La2NiPtZn4 [Amm2] was studied in r²SCAN, where its bulk elastic modulus equals 79 GPa. Within r²SCAN, Y5ZnSi2 [I4/mcm] is found to have a bulk elastic modulus of 64 GPa. Within r²SCAN, ScWMo4 [C2/m] is found to have a bulk elastic modulus of 216 GPa. Within PET-OMAD-S (machine-learned potential), Y2RuP [Amm2] is found to have a bulk elastic modulus of 95 GPa. Ca4NH5 [Immm] was studied in r2SCAN+rVV10, where its bulk elastic modulus equals 46 GPa. Sr2SnI6 [C2/m] was studied in rVV10, where its bulk elastic modulus equals 15 GPa. Within r²SCAN, La5Al12 [I-4m2] is found to have a bulk elastic modulus of 68 GPa. Within r2SCAN+U, FeAl2VO6 [R3] is found to have a bulk elastic modulus of 237 GPa. Within r²SCAN, Sc2MgHfAs4 [P2/m] is found to have a bulk elastic modulus of 92 GPa. Ba4SrB3N6 [Im-3m] was studied in r²SCAN, where its bulk elastic modulus equals 75 GPa. MnFeCo2 [P4/mmm] was studied in r²SCAN, where its bulk elastic modulus equals 205 GPa. Sc2Ge [P63/mmc] was studied in HSE, where its bulk elastic modulus equals 86 GPa. Rh3S8 [R-3] was studied in r²SCAN, where its bulk elastic modulus equals 108 GPa. Within GGA-PBEsol, Cu2PbS2Se [Imm2] is found to have a bulk elastic modulus of 67 GPa. Within r2SCAN+rVV10, Li2BaAs [Pmmn] is found to have a bulk elastic modulus of 31 GPa. Within r²SCAN, Sr3DyRhO6 [R-3c] is found to have a bulk elastic modulus of 119 GPa. Within BLYP, rock-salt strontium monoselenide [Fm-3m] is found to have a bulk elastic modulus of 38 GPa. Experimentally, it has a bulk modulus of 45.2 GPa (powder). C15H10CsNO5 [P21] was studied in r2SCAN+rVV10, where its bulk elastic modulus equals 18 GPa. LiTmMo2O8 [P2/c] (spin-unpolarized) was studied in r²SCAN, where its bulk elastic modulus equals 92 GPa. ZnTe [P4/nmm] was studied in r2SCAN+rVV10, where its bulk elastic modulus equals 22 GPa. When ZnTe (F-43m) is measured, the bulk modulus is 50 GPa. Within r²SCAN, ErPt2Si2 [P4/nmm] is found to have a bulk elastic modulus of 171 GPa. PtSn5Se4 [I4/mmm] was studied in r2SCAN+rVV10, where its bulk elastic modulus equals 62 GPa. Within r2SCAN+rVV10, Cs8AuIn8Ga3 [R-3c] is found to have a bulk elastic modulus of 14 GPa. La2Rh2In [Immm] was studied in r²SCAN, where its bulk elastic modulus equals 90 GPa. Within r2SCAN+rVV10, BaAu2GeSe4 [I222] is found to have a bulk elastic modulus of 34 GPa. Within r2SCAN+rVV10, Ag2InTe3 [Imm2] is found to have a bulk elastic modulus of 46 GPa. HfZrTiZn [P4mm] was studied in r²SCAN, where its bulk elastic modulus equals 107 GPa. Within GGA-PBEsol, ScBiS3 [P21/m] is found to have a bulk elastic modulus of 35 GPa. LiCoIrSi [P3m1] (superlattice, 3/3 stacking) was studied in r²SCAN, where its bulk elastic modulus equals 218 GPa. Within rVV10, HfCu3 [Pm-3m] is found to have a bulk elastic modulus of 126 GPa. Mn2Co3Sn [Cmmm] was studied in PET-OMat-S (machine-learned potential), where its bulk elastic modulus equals 166 GPa. Within r2SCAN+rVV10, Al6Sb4Te3 [Imm2] is found to have a bulk elastic modulus of 35 GPa.